Values from experiment

- CO2 (dry ice, cubic, Pa-3, 12 atoms per cell, 150 K): cell volume V (experimental) 178 Å³
- ZrS2 (CdI2 type, P-3m1, 3 atoms per cell): cell volume V (experimental) 69 Å³
- YNiSn (Pnma, 12 atoms per cell, Guinier powder X-ray diffraction): cell volume V (experimental) 242 Å³
- CuBe (CsCl type, Pm-3m, Z = 1): cell volume V (experimental) 20 Å³
- BaDy2PdO5 (P4/mbm, 18 atoms per cell, diffraction): cell volume V (experimental) 251 Å³
- KCdAu3(CN)6 (P312, 17 atoms per cell, 205 K, X-ray diffraction): cell volume V (experimental) 332 Å³
- RbFe2Te3 (Cmcm, 24 atoms per cell, single crystal, single-crystal diffraction): cell volume V (experimental) 749 Å³
- Li (fcc, Fm-3m, 4 atoms per cell, 78 K): cell volume V (experimental) 85 Å³
- AgFe3(SO4)2(OH)6 (argentojarosite, R-3m, hexagonal axes, Z = 3, synthetic, 96 mol % Ag): cell volume V (experimental) 774 Å³
- LiV2O5 (Cmcm, 32 atoms per cell, diffraction): cell volume V (experimental) 401 Å³
- FeTe2BrO5 (P21/c, Z = 8, 291 K, diffraction): cell volume V (experimental) 1200 Å³
- ThPS (P4/nmm, 6 atoms per cell, 295 K, X-ray diffraction): cell volume V (experimental) 130 Å³
- AgC5O3N3H6 (P1, Z = 4, 173 K, diffraction): cell volume V (experimental) 757 Å³
- C5H8O5N2 (P-1, 40 atoms per cell, 294 K, diffraction): cell volume V (experimental) 358 Å³
- FeHgSb2H18C6S5N4 (P-1, 74 atoms per cell, 296 K, diffraction): cell volume V (experimental) 877 Å³
- AlAs (F-43m, 8 atoms per cell, powder, Debye-Scherrer X-ray diffraction): cell volume V (experimental) 181 Å³
- NpF5 (tetragonal, I4/m, 12 atoms per cell): cell volume V (experimental) 190 Å³
- YFeO3 (Pnma, Z = 4, 295 K, powder XRD): cell volume V (experimental) 225 Å³
- Si (diamond, Fd-3m, 8 atoms per cell, 298 K): cell volume V (experimental) 160 Å³
- Th3P4 (Th3P4 type, I-43d, Z = 4): cell volume V (experimental) 640 Å³
- TlLuS2 (alpha-NaFeO2 type, R-3m, hexagonal axes, Z = 3): cell volume V (experimental) 310 Å³
- Na2Mo6Te6 (P63/m, 14 atoms per cell): cell volume V (experimental) 339 Å³
- Gd4Si2S3O7 (I41/amd, 128 atoms per cell, diffraction): cell volume V (experimental) 1910 Å³
- Na5SnAs3 (P21/c, Z = 4, diffraction): cell volume V (experimental) 894 Å³
- Li0.5Fe2.5O4 (alloy, spinel, P4332, 56 atoms per cell, slowly cooled): cell volume V (experimental) 574 Å³
- PrVO4 (I41/amd, Z = 4, powder): cell volume V (experimental) 350 Å³
- InBi (P4/nmm, Z = 2, 15 K, quoted from Kubiak and Janczak): cell volume V (experimental) 119 Å³
- Ti (P63/mmc, 2 atoms per cell): cell volume V (experimental) 35 Å³
- Y2WO6 (P212121, 72 atoms per cell, diffraction): cell volume V (experimental) 937 Å³
- CaB6 (Pm-3m, 7 atoms per cell): cell volume V (experimental) 72 Å³
- Cr3Pb5F19 (I4cm, Z = 4, diffraction): cell volume V (experimental) 1530 Å³
- CaIrO3 (orthorhombic perovskite, Pnma, 20 atoms per cell, powder, Pbnm setting): cell volume V (experimental) 230 Å³